hybrid DFT (HSE06) predicts that tetragonal CHf2Ni2Rh4 [I4/mmm] has a calculated electronic band gap E_g with SOC included of 0.00 eV.
DFT (r2SCAN) gives tetragonal FePd6Sb [P4/mmm] a calculated electronic band gap E_g with SOC included of 0.00 eV.
r²SCAN+rVV10 predicts that rhombohedral AuCsLiSb [R3m] has a calculated electronic band gap E_g with SOC included of 0.16 eV.
DFT (r2SCAN) gives orthorhombic CrFe5Ir6 [Immm] a calculated electronic band gap E_g with SOC included of 0.00 eV.
DFT (r2SCAN) predicts that orthorhombic La6Mg5Sb [Cmmm] has a calculated electronic band gap E_g with SOC included of 0.00 eV.
hybrid DFT (HSE06) predicts that tetragonal Cu6NbTaTe8 [P-4m2] has a calculated electronic band gap E_g with SOC included of 1.44 eV.
DFT (r2SCAN) predicts that UAu2Si2 [I4/mmm] has a calculated electronic band gap E_g with SOC included of 0.00 eV. Experimentally, it has a band gap of 0 eV (a metal, no gap).
DFT (r2SCAN) predicts that orthorhombic Sc9Te2 [Cmc2_1] has a calculated electronic band gap E_g with SOC included of 0.00 eV.
r²SCAN's bands with HSE06's correction to the gap (with spin-orbit coupling) gives orthorhombic Ni3Se8Ta2 [Pbam] (temperature: 300, carriers: holes, doping: 19) a calculated electronic band gap E_g with SOC included of 0.85 eV.
DFT (r2SCAN) predicts that Y4Ag3Au2 [P-3m1] has a calculated electronic band gap E_g with SOC included of 0.00 eV.
hybrid DFT (HSE06) predicts that a random mixed crystal of Ag0.75Li0.25TaO3 [R3c] has a calculated electronic band gap E_g with SOC included of 3.66 eV and a calculated direct band gap of 3.83 eV.
DFT (r2SCAN) gives Y2PtAl6Ge4 [R-3m] a calculated electronic band gap E_g with SOC included of 0.00 eV.
hybrid DFT (HSE06) predicts that Rb8I4Br3Cl [R-3m] has a calculated electronic band gap E_g with SOC included of 4.54 eV.
DFT (r2SCAN) predicts that orthorhombic Al6FeIr5 [Cmmm] has a calculated electronic band gap E_g with SOC included of 0.00 eV.
hybrid DFT (HSE06) predicts that SrAu2Te2 [P-3m1] has a calculated electronic band gap E_g with SOC included of 0.00 eV.
r²SCAN+rVV10 gives triclinic CeCl8Cu2Pb [P-1] a calculated electronic band gap E_g with SOC included of 0.00 eV.
DFT (r2SCAN) predicts that monoclinic Ag2CuO6Pu [C2/m] has a calculated electronic band gap E_g with SOC included of 0.00 eV.
hybrid DFT (HSE06) gives orthorhombic PtTe2 [Pnma] a calculated electronic band gap E_g with SOC included of 0.00 eV. In experiments on PtTe2 (layered 1T, P-3m1), the band gap is 0.5 eV (monolayer, scanning tunneling spectroscopy).
DFT (r2SCAN) predicts that orthorhombic CoPt2Sc3 [Cmmm] has a calculated electronic band gap E_g with SOC included of 0.00 eV.
hybrid DFT (HSE06) gives rhombohedral NiSi64 [R-3m] a calculated electronic band gap E_g with SOC included of 0.89 eV.
hybrid DFT (HSE06) gives trigonal La2SrTe3 [P-3m1] a calculated electronic band gap E_g with SOC included of 0.00 eV.
hybrid DFT (HSE06) gives RbPtBi [C2/m] a calculated electronic band gap E_g with SOC included of 0.00 eV.
hybrid DFT (HSE06) gives trigonal AsHgSb [P3m1] a calculated electronic band gap E_g with SOC included of 0.00 eV.
r²SCAN+rVV10 predicts that Sn3Sb8 [R-3m] has a calculated electronic band gap E_g with SOC included of 0.00 eV.